DFT results

* rhombohedral Ti3O (R-3c, no. 167): r²SCAN cell volume per atom 14 Å³/atom [experimental value: Ti3O (P-31c): volume 13.72 Å³/atom (diffraction)]